DFT results

ZnTi4N5 (I4/m)
functional: r2SCAN, from the optical spectrum
ωp,intra: 4.87 eV

Lu6FeBi2 (P-62m)
functional: r2SCAN+rVV10, from the optical spectrum
ωp,intra: 1.94 eV

rock-salt HfN
functional: r2SCAN, from the optical spectrum
ωp,intra: 9.33 eV
expt.: HfN (Fm-3m): plasma energy = 7.3 eV (film, 295 K, Drude-Lorentz fit to published optical spectra)

Sn2TaSe2 (P63/mmc)
functional: r2SCAN, from the optical spectrum
ωp,intra: 4.84 eV

Ti2Nb5Mo4 (C2/m)
functional: r2SCAN, from the optical spectrum
ωp,intra: 5.43 eV

BiIn4Te3 (I4/mmm), wavelength: 633, thickness: 10
functional: r2SCAN+rVV10, from the optical spectrum
ωp,intra: 6.05 eV

Nb2Se (P4/nmm)
functional: r2SCAN+rVV10, from the optical spectrum
ωp,intra: 2.97 eV

ScNb2O6 (P2_1/c)
functional: r2SCAN, from the optical spectrum
ωp,intra: 1.93 eV